Simulation summary

ZnTaO3F (P21) / G0W0 from r2SCAN (with r2SCAN's spin-orbit coupling added) / calculated minimum direct band gap (G0W0+SOC): 5.76 eV / calculated direct QP gap minus fundamental QP gap (G_0W_0, SOC included): 0.00 eV
ScBC (P63/mmc) / r2SCAN+rVV10 / D<sub>calc</sub>: 4.22 g cm⁻³ / energy relative to competing phases: 29 meV atom⁻¹ / electronic DOS g(E<sub>F</sub>): 0.11 per eV per atom
RbTlHg2Br6 (P21/m), no spin / r2SCAN+rVV10 / mean atomic volume: 32.2 Å3/atom
half-Heusler ScPtSb / DFT (PBEsol) / Poisson's ratio (Voigt–Reuss–Hill average): 0.297 / v<sub>L</sub> (polycrystal): 4.627 km s⁻¹ / v<sub>t</sub> (polycrystal): 2.487 km s⁻¹ / Θ<sub>D</sub> (elastic): 299.9 K
Pb2 S1 Se1 (R3m, no. 160) / PW91 / harmonic mean of the directional hole effective masses: 0.627 m_e
I2 K1 O6 Rb1 (R3m, no. 160) / DFT (r2SCAN) / D<sub>calc</sub>: 4.30 g cm⁻³ / energy relative to competing phases: 5 meV atom⁻¹ / atomisation energy per atom: 3.11 eV per atom
Mg1 S4 Sr1 (I422, no. 97) / DFT (r2SCAN) / electron effective mass: 0.54 m_e
Cs1 P2 Pd2 (I4/mmm, no. 139) / DFT (PBEsol) / D<sub>calc</sub>: 5.82 g cm⁻³ / electronic DOS g(E<sub>F</sub>): 0.45 per eV per atom
Cs3 O3 Sb1 (P2<sub>1</sub>3, no. 198) / DD-r2SCANH with spin-orbit coupling / calculated band gap E<sub>g</sub>: 5.52 eV
Be1 Na1 Nb1 O4 (I-4, no. 82) / hybrid DFT (HSE06) / calculated minimum vertical gap between the valence and conduction bands: 6.39 eV / D<sub>calc</sub>: 3.17 g cm⁻³ / energy relative to competing phases: 84 meV atom⁻¹
CsCl-type PdCa / PET-OMAD-S (machine-learned potential) / mean atomic volume: 20.8 Å3/atom
In1 Na2 Sn1 (Pmmm, no. 47) / DFT (PBEsol) / mean atomic volume: 25.4 Å3/atom
In1 Pd1 Y2 (Fm-3m, no. 225) / DFT (PBEsol) / formation enthalpy: -0.64 eV per atom
B4 Co4 Lu1 Sc1 (P4/mmm, no. 123) / DFT (r2SCAN) / net spin moment: 0.00 μB per atom
Tl2YSbS4 (R-3m) / DFT (r2SCAN) / mean atomic volume: 26.1 Å3/atom
alpha′-Ag3In (Pm-3m), -1% biaxial strain in the (001) plane / DFT (PBEsol) (remark: doubtful: the k-mesh, or the interpolation on it, may be too coarse) / electron-phonon resistivity at 300 K: 5.2 μΩ·cm
F1 K4 Se4 Ta1 (P-43m, no. 215) / hybrid DFT (HSE06) / calculated minimum vertical gap between the valence and conduction bands: 3.50 eV
O4 Si1 Zr1 (P2, no. 3) / DFT (r2SCAN) / calculated band gap E<sub>g</sub>: 5.30 eV [measured: O4 Si1 Zr1 (I41/amd): band gap 7.1 eV (estimate from synchrotron-excited luminescence spectra)]
Al2 Co1 Cu1 (Fm-3m, no. 225) / DFT (PBEsol) / Θ<sub>D</sub> (elastic): 494.2 K
B1 KI / DFT (PBEsol) (remark: without LO-TO splitting) / highest Γ-point phonon frequency: 102 1/cm [measured: KI (Fm-3m): highest zone-centre phonon 101 cm⁻¹ (film, far-infrared transmission)]
Bi1 I1 Se1 (R3m, no. 160) / HSE06+D3 / calculated band gap E<sub>g</sub>: 1.94 eV [measured: Bi1 I1 Se1 (Pnma): optical gap 1.32 eV (light polarised E perpendicular to c)]
Au1 Mo1 Ta2 (Fm-3m, no. 225) / r2SCAN+rVV10 / mean atomic volume: 17.0 Å3/atom
Mo5 Pt2 W1 (P-4m2, no. 115) / PET-OMat-S (machine-learned potential) / lowest zone-centre optic mode frequency (negative when imaginary): 80.88 1/cm
Ag2 B2 C1 Y1 (I4/mmm, no. 139), fixed YNi<sub>2</sub>B<sub>2</sub>C cell / DFT (PBEsol) / c-axis resistivity scaling figure of merit (ρ<sub>0λ</sub>): 14.86 10⁻¹⁶ Ω m²
In3 Se4 Tl1 (I422, no. 97) / DFT (r2SCAN) / net spin moment: 0.00 μB per atom
Hg4 S1 Te3 (P-43m, no. 215) / DFT (r2SCAN) / mean atomic volume: 33.1 Å3/atom
Be7 Co3 Si2 (I4/mmm, no. 139) / DFT (r2SCAN) / D<sub>calc</sub>: 4.58 g cm⁻³ / energy relative to competing phases: 34 meV atom⁻¹ / atomisation energy per atom: 4.39 eV per atom / electronic DOS g(E<sub>F</sub>): 0.21 per eV per atom
N2 Ni2 Zr1 (P-3m1, no. 164) / DFT (r2SCAN) / formation enthalpy: -0.56 eV per atom
KLaPdO3 (C2/m) / DFT (PBE) / formation enthalpy: -1.97 eV per atom
Ba2 N3 P1 (Cmcm, no. 63) / DFT (PBE) / mean atomic volume: 17.5 Å3/atom
Ge1 Sb2 Se4 (R-3m, no. 166) / DFT (r2SCAN) / D<sub>calc</sub>: 5.59 g cm⁻³ / energy relative to competing phases: 43 meV atom⁻¹ / atomisation energy per atom: 2.96 eV per atom
Cl6 Te1 Tl2 (P2<sub>1</sub>/c, no. 14) / r2SCAN+rVV10 / shear modulus: 6 GPa / Young's modulus (Y): 17 GPa